DFT (r2SCAN) gives a random substitutional alloy of (CoxCr1−x)2B (x = 0.75) (space group I4/mcm, No. 140) a mixing energy per atom (ΔE_mix) of 27.0 meV/atom, an interaction parameter Ω of 0.216 eV per shared site, a net spin magnetic moment per atom of 0.82 μB/atom, a theoretical density of 7.86 g/cm³ and a (V − V_Vegard)/V_Vegard of 0.8 %.

r2SCAN with HSE06 band edges predicts that terbium at the strontium position (Tb_Sr) in SrCuTeF (space group P4/nmm, No. 129) (defect formation energy minimized over growth conditions) has a defect formation energy at mid-gap of 2.18 eV.

DFT (r2SCAN) gives Ag3Au4Al2 (space group C2/m, No. 12) an ε2 at 0.5 eV excluding the intraband (Drude) term of 83, an ε2 at 0.75 eV excluding the intraband (Drude) term of 62, an ε2 at 1 eV excluding the intraband (Drude) term of 53, an ε2 at 1.25 eV excluding the intraband (Drude) term of 36, an ε2 at 1.5 eV excluding the intraband (Drude) term of 25 and an ε2 at 2 eV excluding the intraband (Drude) term of 12.

DFT (r2SCAN) gives CoPdIn2 (space group P4/mmm) a R at λ = 450 nm of 46 %, a R at λ = 550 nm of 46 %, a R at λ = 633 nm of 44 % and a R at λ = 650 nm of 43 %.

HSE06+SOC predicts that conduction-band electrons in Ba6OSe3S2 (space group C2/m, No. 12) has a 600 K Seebeck coefficient when doped to 1e+18 carriers per cubic centimeter of -582 μV/K, a 600 K Seebeck coefficient when doped to 1e+19 carriers per cubic centimeter of -385 μV/K, a 600 K Seebeck coefficient when doped to 1e+20 carriers per cubic centimeter of -201 μV/K and a 600 K Seebeck coefficient when doped to 1e+21 carriers per cubic centimeter of -61 μV/K.

DFT (r2SCAN) gives MgCuGa (space group P-62m, No. 189) a modulus of rigidity (G) of 43.2 GPa, a Young's modulus (Y) of 110 GPa, a lateral contraction ratio ν of 0.28, a theoretical density of 5.66 g/cm³, an inverse volume compressibility of 80.0 GPa and an AU of 0.61.

DFT (r2SCAN) gives MgMnTe2 (space group I-42d) (temperature: 300) a four-phonon scattering rate of heat-carrying phonons normalized to their total rate at 300 K (Boltzmann equation, r2SCAN functional) of 27.4 % and a phonon mean-free-path at a normalised accumulated thermal conductivity of 0.5 at 300 K (Peierls–Boltzmann equation, r²SCAN) of 304.5 nm.

r2SCAN+U predicts that LiCrSi2O6 (space group P21/c) has a volume of 10.1 Å^3/atom. When LiCrSi2O6 (C2/c) is measured, the volume is 10.15 Å³/atom (335 K, diffraction).

vdW-DF-cx gives A15 V3Sn a volume of 14.8 Å^3/atom. Measurements on V3Sn (Pm-3n) find a volume of 15.44 Å³/atom (diffraction).

DFT (r2SCAN) gives VRe (space group Pm-3m, No. 221) a volume of 13.8 Å^3/atom.

DFT (r2SCAN) predicts that monoclinic samarium oxymolybdate has a per-axis rms displacement of Sm atoms from equilibrium at 298 K of 0.070 Å, a per-axis rms displacement of Mo atoms from equilibrium at 298 K of 0.067 Å and a per-axis rms displacement of O atoms from equilibrium at 298 K of 0.087 Å.

DFT (r2SCAN) gives Mg3Pt12Ge (space group P4/mmm) an E_form of -0.54 eV atom⁻¹.

r2SCAN+SOC predicts that holes in ZnHfN2 (space group P3m1) has a peak relaxation-time-normalized power factor at 300 K of 8.4 ×10¹⁰ W/(m K² s), a peak relaxation-time-normalized power factor at 600 K of 32 ×10¹⁰ W/(m K² s) and a peak relaxation-time-normalized power factor at 900 K of 67 ×10¹⁰ W/(m K² s).

HSE06+SOC gives PdPtS2 (space group Pmmm) a Seebeck coefficient α at 600 K without doping of -214 μV/K and a Seebeck coefficient α at 900 K without doping of -138 μV/K.

hybrid DFT (HSE06) predicts that yttrium at the zirconium position (Y_Zr) in O0.6364Zr0.1818Al0.1818 glass (mean value for the sites sampled) (remark: this method missed its lab check; a learned potential made the glass; only 3 of 6 sites gave a value) has an Et − EV, vertical transition 0 → -1 of 2.38 eV and a vertical transition level (0 → -1), depth below the conduction band minimum of 2.94 eV.

DFT (r2SCAN) predicts that LaRh2SnP (space group P4/nmm, No. 129) has an unscreened plasma energy of the conduction electrons of 3.76 eV, a minimum unscreened ħω_p over polarizations of 3.26 eV, an energy of the lowest plasmon mode of 14.32 eV, a solar absorptance αs (opaque) of 47 %, a visible light transmittance of a 10 nm film of 30 % and a hyperbolic bandwidth of 0.00 eV.

DFT (r2SCAN) predicts that Au7Ga5 (space group P-1) has a g(EF) of 0.27 per eV per atom.

DFT (r2SCAN) gives low-temperature argyrodite Li6AsS5I (remark: signs depend on the cell's orientation) a linear electro-optic coefficient r53 of -0.60 pm/V, a linear electro-optic coefficient r31 of -0.53 pm/V, a linear electro-optic coefficient r42 of -0.42 pm/V and a linear electro-optic coefficient r23 of -0.05 pm/V.

DFT (r2SCAN) predicts that GdN (space group Fm-3m) has an E_form of -1.78 eV atom⁻¹. Measurements on it find a formation enthalpy of -331 kJ/mol (rock salt).

r2SCAN+rVV10 predicts that Fm-3m BaTe(100) on P21/m HfSe3(001) has an ideal work of separation of 0.31 J m-2, a shortest interfacial contact distance of 3.64 Å and an interfacial dipole of -0.18 eV.

DFT (r2SCAN) gives Ag2CuInS4 (space group I-4) a frequency of the highest phonon mode of 312 cm-1, a first moment of the normalized phonon density of states of 174 cm-1, a Debye temp. (from avg. phonon frequency) of 334 K, a width of the widest forbidden frequency range between phonon bands of 66 cm-1, a zero-point energy (ZPE) of 32.3 meV/atom and a specific isochoric heat capacity cv at T = 298 K of 0.354 J g⁻¹ K⁻¹.

DFT (r2SCAN) gives Cs2PtHgH6 (space group P-3m1) a volume of 25.4 Å^3/atom.

DFT (LDA) gives IrPt2Cu (space group Pmmm, No. 47) an electronic density of states near the Fermi level (within about 0.2 eV) of 1.085 states/eV per atom and a Fermi-surface average of vF of 2.899 10⁵ m/s.

r2SCAN+rVV10 gives I4/m Ti5Te4(110) on Fm-3m LaS(100) an ideal work of separation of 0.804 J m-2, a shortest interfacial contact distance of 2.76 Å and a contact potential Vc of 1.83 eV.

r2SCAN with HSE06 band edges predicts that Sm on the Cu site in Cu₂BeSnS₄ (space group I4̄2m) (in the growth that favours it most) (remark: further charges may be stable) has an E_form at the VBM (q = +2) of 1.78 eV and an E_form at the VBM (q = 0) of 3.12 eV.

DFT (r2SCAN) gives WRh2Ir (space group Cmcm, No. 63) an ωp of 4.74 eV, a Fermi-surface rms average of vF of 4.27 ×10⁵ m/s, a resistivity–mean free path product (ρλ) of 10.2 ×10⁻¹⁶ Ω m², a lowest plasma frequency ωp of 4.17 eV, a ħω_p (max) of 5.25 eV and a resistivity × MFP along the best axis of 8.25 ×10⁻¹⁶ Ω m².

DFT (r2SCAN) gives Hf4BiAsP2 (space group P-6m2) a closest Hf–P contact distance of 2.55 Å, a closest Hf–As contact distance of 2.77 Å and a closest Hf–Bi contact distance of 2.99 Å.

hybrid DFT (HSE06) predicts that a defect pair of oxygen at the arsenic position and arsenic on the gallium site (O_As–As_Ga) in ZB gallium monoarsenide (remark: at or just beyond a band edge in HSE06) has an E(-/3-) - E_VBM of 1.36 eV and an E_CBM - E(-/3-) of -0.01 eV.

DFT-PBEsol predicts that Ag2ZnPbTe4 (space group I-4) (remark: without LO-TO splitting) has a highest Γ-point phonon frequency of 174 cm-1.

DFT (r2SCAN) gives calcium ferrite-type strontium scandate (at a temperature of 300 K) a median group velocity vg of the heat carriers in the direction of maximum thermal conductivity of 2.6 km s⁻¹ and a median lifetime of heat-carrying phonons along the direction of highest thermal conductivity of 3.8 ps.

DFT (r2SCAN) gives Ba2IrO5 (space group Pnma) a Ba-projected ⟨ωph⟩ of 99 cm-1, an Ir-projected ⟨ωph⟩ of 194 cm-1 and an O-projected ⟨ωph⟩ of 392 cm-1.

r2SCAN+D3(BJ) gives C5H13Cl3N2Mg (space group P21, No. 4) an electron effective mass m* of 1.14 m₀.